Computed values

MnNi5 (space group P-62m) / r2SCAN / shear modulus G 80.5 GPa / E 212 GPa / ν 0.32 / D_calc 8.78 g/cc / bulk modulus 194 GPa / universal elastic anisotropy (A_U) 0.28
HfMn4Al (space group F-43m) / r2SCAN / shear modulus G 74.8 GPa / E 173 GPa / ν 0.16 / D_calc 8.20 g/cc / bulk modulus 83.5 GPa / universal elastic anisotropy (A_U) 0.12
Y4C2BiSb (space group P-6m2) / r2SCAN / shear modulus G 44.6 GPa / E 114 GPa / ν 0.28 / D_calc 6.56 g/cc / bulk modulus 86.8 GPa / universal elastic anisotropy (A_U) 0.01
Ti4InC2Se (space group P-6m2) / r2SCAN / shear modulus G 114 GPa / E 273 GPa / ν 0.20 / D_calc 5.96 g/cc / bulk modulus 149 GPa / universal elastic anisotropy (A_U) 0.02
yellow-phase RbSnI3 / r2SCAN+rVV10 / shear modulus G 7.9 GPa / E 20.5 GPa / ν 0.30 / D_calc 4.71 g/cc / bulk modulus 16.7 GPa / universal elastic anisotropy (A_U) 0.87
MnGa4O8 (space group C2/m) / r2SCAN / shear modulus G 80 GPa / E 207 GPa
Sr2MnMoO6 (space group P21/c) / r2SCAN+U / shear modulus G 63.0 GPa / E 164 GPa / ν 0.30 / D_calc 5.46 g/cc / bulk modulus 136 GPa / universal elastic anisotropy (A_U) 0.12; vs measured: Sr2MnMoO6 ((NH4)3FeF6 type, Fm-3m): density = 5.516 g/cm³ (X-ray density)
Zr5Ru4Pt (space group P4/mmm) / r2SCAN / shear modulus G 56.5 GPa / E 154 GPa / ν 0.36 / D_calc 9.97 g/cc / bulk modulus 187 GPa / universal elastic anisotropy (A_U) 1.0
Sc3Zn2Sn (space group Cmmm) / r2SCAN / shear modulus G 34.5 GPa / E 90.2 GPa / ν 0.31 / D_calc 5.37 g/cc / bulk modulus 78.4 GPa / universal elastic anisotropy (A_U) 5.0
YZrCo2 (space group Amm2) / PBEsol / shear modulus G 33 GPa / E 89 GPa
betaII-Li2MnSiO4 / r2SCAN+U / shear modulus G 47 GPa / E 120 GPa
DyNiAl2 (space group Cmcm) / r2SCAN / shear modulus G 63.4 GPa / E 157 GPa / ν 0.24 / D_calc 6.50 g/cc / bulk modulus 97.2 GPa / universal elastic anisotropy (A_U) 0.48
Sr3Ni2O6 (space group R-3c) / r2SCAN+U / shear modulus G 72 GPa / E 183 GPa
Y3Ru2Ga4 (space group C2/m) / r2SCAN / shear modulus G 49.3 GPa / E 127 GPa / ν 0.29 / D_calc 6.93 g/cc / bulk modulus 99.7 GPa / universal elastic anisotropy (A_U) 1.1
Co2Ni3Ir (space group Cmmm) / r2SCAN / shear modulus G 94.5 GPa / E 250 GPa / ν 0.32 / D_calc 11.8 g/cc / bulk modulus 232 GPa / universal elastic anisotropy (A_U) 3.1
Ba7SrPd3 (space group Cm) / r2SCAN+rVV10 / shear modulus G 5.5 GPa / E 14.6 GPa / ν 0.31 / D_calc 4.31 g/cc / bulk modulus 12.9 GPa / universal elastic anisotropy (A_U) 3.0
HfO2 (space group C2/m) / r2SCAN / shear modulus G 55.5 GPa / E 151 GPa / ν 0.36 / D_calc 8.04 g/cc / bulk modulus 183 GPa / universal elastic anisotropy (A_U) 1.6; vs measured: HfO2 (P21/c): shear modulus = 109.2 GPa (powder, sonic resonance at room temperature); HfO2 (PbCl2 type, Pnma): bulk modulus = 340 GPa; HfO2 (monoclinic, P21/c): Young's modulus = 240 GPa (298 K); HfO2 (phase not stated): Poisson's ratio = 0.2, density = 10.2 g/cm³
Si2TeS3 (space group P21) / r2SCAN+rVV10 / shear modulus G 10 GPa / E 24 GPa
Ba3O2(PO4) (space group Cm) / r2SCAN / shear modulus G 16.5 GPa / E 44.4 GPa / ν 0.35 / D_calc 4.68 g/cc / bulk modulus 47.0 GPa / universal elastic anisotropy (A_U) 1.9
Se (space group P3221) / r2SCAN+rVV10 / shear modulus G 8.6 GPa / E 22.1 GPa / ν 0.28 / D_calc 4.64 g/cc / bulk modulus 14.5 GPa / universal elastic anisotropy (A_U) 4.2; vs measured: Se (amorphous): Young's modulus = 10.21 GPa (derived from measured elastic constants), Poisson's ratio = 0.33; Se (gray, P3121): shear modulus = 6.46 GPa; Se (hexagonal, P3121): bulk modulus = 7.9 GPa (piston displacement); Se (phase not stated): density = 4.82 g/cm³ (one of two values)
MoAlB MAB phase / r2SCAN / shear modulus G 154 GPa / E 377 GPa; vs measured: shear modulus = 151.2 GPa (layered orthorhombic MoAlB, ceramic, 300 K, resonant ultrasound spectroscopy), Young's modulus = 372.9 GPa (layered orthorhombic MoAlB, ceramic, 300 K, resonant ultrasound spectroscopy)
Y4Mn7Ge6 (space group Im-3m) / r2SCAN / shear modulus G 58.9 GPa / E 143 GPa / ν 0.21 / D_calc 6.29 g/cc / bulk modulus 81.9 GPa / universal elastic anisotropy (A_U) 0.09
Ca3Pd2 (space group R-3) / r2SCAN / shear modulus G 20 GPa / E 51 GPa
AuSn2SeS3 (space group R-3m) / r2SCAN+rVV10 / shear modulus G 15.5 GPa / E 41.9 GPa / ν 0.35 / D_calc 5.75 g/cc / bulk modulus 39.8 GPa / universal elastic anisotropy (A_U) 3.4
BiGaTe2 (space group R-3m) / r2SCAN+rVV10 / shear modulus G 31.7 GPa / E 74.8 GPa / ν 0.18 / D_calc 7.32 g/cc / bulk modulus 38.9 GPa / universal elastic anisotropy (A_U) 1.8
Mg9V10O24 (space group P-1) / r2SCAN+U / shear modulus G 75 GPa / E 196 GPa
Sr3Cl2F4 (space group I4/mmm) / r2SCAN+rVV10 / shear modulus G 33 GPa / E 84 GPa
CaNiH3 (space group Pm-3m) / r2SCAN / shear modulus G 60.5 GPa / E 151 GPa / ν 0.25 / D_calc 3.94 g/cc / bulk modulus 101 GPa / universal elastic anisotropy (A_U) 0.00
Sr2Rh4InGe3 (space group P-4m2) / r2SCAN / shear modulus G 38.8 GPa / E 104 GPa / ν 0.35 / D_calc 7.86 g/cc / bulk modulus 113 GPa / universal elastic anisotropy (A_U) 0.26
YZr2Sn (space group P4/mmm) / r2SCAN / shear modulus G 39 GPa / E 100 GPa
Hf3CuZn2 (space group P4/mmm) / r2SCAN / shear modulus G 46.7 GPa / E 125 GPa / ν 0.34 / D_calc 11.6 g/cc / bulk modulus 127 GPa / universal elastic anisotropy (A_U) 1.6
Ca3InO (space group P63/mmc) / r2SCAN / shear modulus G 21.3 GPa / E 55.0 GPa / ν 0.29 / D_calc 3.49 g/cc / bulk modulus 43.6 GPa / universal elastic anisotropy (A_U) 2.4